Calculated properties

- AuLa<sub>4</sub>Te<sub>3</sub> [Cmmm, no. 65]: r²SCAN+rVV10 magnetisation 0.028 T, spin polarisation at Fermi level -21 %
- Au<sub>6</sub>CuCr [P4/mmm, no. 123]: r²SCAN magnetisation 0.40 T, spin polarisation at Fermi level -20 %
- Np<sub>4</sub>LiO<sub>12</sub> [P-1, no. 2]: r²SCAN magnetisation 0.044 T
- CeKSe<sub>2</sub> [R-3m, no. 166]: r²SCAN+rVV10 magnetisation 0.094 T; vs experiment: saturation moment per atom 0.25 μB (in a saturating field, in the basal plane, 0.42 K, isothermal magnetization)